First-principles data

1. BeO (space group P42/mnm): PET-OMAD-S (machine-learned potential) cell volume per atom 7.1 Å^3/atom [observed: volume = 6.97 Å³/atom (diffraction)]
2. Ge2 Mn1 Nd1 Pd1 (space group #119): r²SCAN (remark: 4f moments left out) net magnetization 0.00 μ_B/atom
3. K1 Li1 Se1 (space group #129): GGA-PBEsol cell volume per atom 23.8 Å^3/atom [observed: volume = 24.62 Å³/atom (diffraction)]
4. Cl6 Cs2 Cu1 In1 (space group #139): r²SCAN+rVV10 ρ$_{calc}$ 4.16 g/cm^3, decomposition energy (negative if stable) 23 meV atom⁻¹, cohesive energy of the solid 3.33 eV atom⁻¹